* Ba₉Nb₁₀O₃₀ (P1̄): r²SCAN energy above hull 0.0 meV/atom, cohesive energy 6.55 eV/atom, states at Fermi level 0.24 per eV per atom, unenhanced Sommerfeld coefficient 27.9 mJ/(mol K²), density 6.46 g/cm³
* SrMn₄F₁₂ (Im3̄m): r2SCAN+U energy above hull 20 meV/atom, states at Fermi level 0.17 per eV per atom, unenhanced Sommerfeld coefficient 6.8 mJ/(mol K²), density 3.47 g/cm³
* MgS (F-43m): r²SCAN volume at 300 K 22.88 Å³/atom, density at 300 K 2.05 g/cm³, static bulk modulus 60 GPa, bulk modulus at 0 K 59 GPa, bulk modulus at 300 K 58 GPa, heat capacity at constant pressure at 300 K 43.8 J/(mol K) [experiment: MgS (Fm-3m): volume 17.61 Å³/atom (diffraction), density 2.68 g/cm³ (pycnometry), bulk modulus 78.9 GPa, heat capacity 45.6 J/(mol K) (298 K)]
* BaMg₅Sb₄ (P3̄m1): r2SCAN+rVV10 vibrational entropy (50 K) 54 J/(mol K), vibrational entropy (100 K) 146 J/(mol K), vibrational entropy (200 K) 285 J/(mol K), vibrational entropy (298 K) 377 J/(mol K), vibrational entropy (600 K) 547 J/(mol K), vibrational entropy (1000 K) 673 J/(mol K)
* MnAl2Se3S (P1): r²SCAN vibrational entropy (50 K) 25.9 J/(mol K), vibrational entropy (100 K) 74.2 J/(mol K), vibrational entropy (200 K) 156.8 J/(mol K), vibrational entropy (298 K) 216.3 J/(mol K), vibrational entropy (600 K) 331.1 J/(mol K), vibrational entropy (1000 K) 418.6 J/(mol K)
* Rh₆CuNiAl₄ (I4/mmm), -2.25% biaxial strain parallel to (100): PBEsol+DMFT electronic heat capacity coefficient γ 31.15 mJ/(mol K²)
* Ba5Sb9 (Fdd2): r2SCAN+rVV10 energy above hull 76 meV/atom, cohesive energy 3.47 eV/atom, states at Fermi level 0.30 per eV per atom, unenhanced Sommerfeld coefficient 9.9 mJ/(mol K²), density 5.62 g/cm³, formation energy with spin-orbit coupling -0.886 eV/atom
* Ni3Sn (Fm-3m): r²SCAN energy above hull 56 meV/atom, cohesive energy 4.38 eV/atom, states at Fermi level 0.65 per eV per atom, unenhanced Sommerfeld coefficient 6.16 mJ/(mol K²), density 9.71 g/cm³, formation energy with spin-orbit coupling -0.077 eV/atom [experiment: Ni3Sn (MgCd3 type, P63/mmc): formation enthalpy -24.6 kcal/mol (298 K); Ni3Sn (P63/mmc): Sommerfeld coefficient 9 mJ/(mol K²) (from the heat capacity, on a polycrystal)]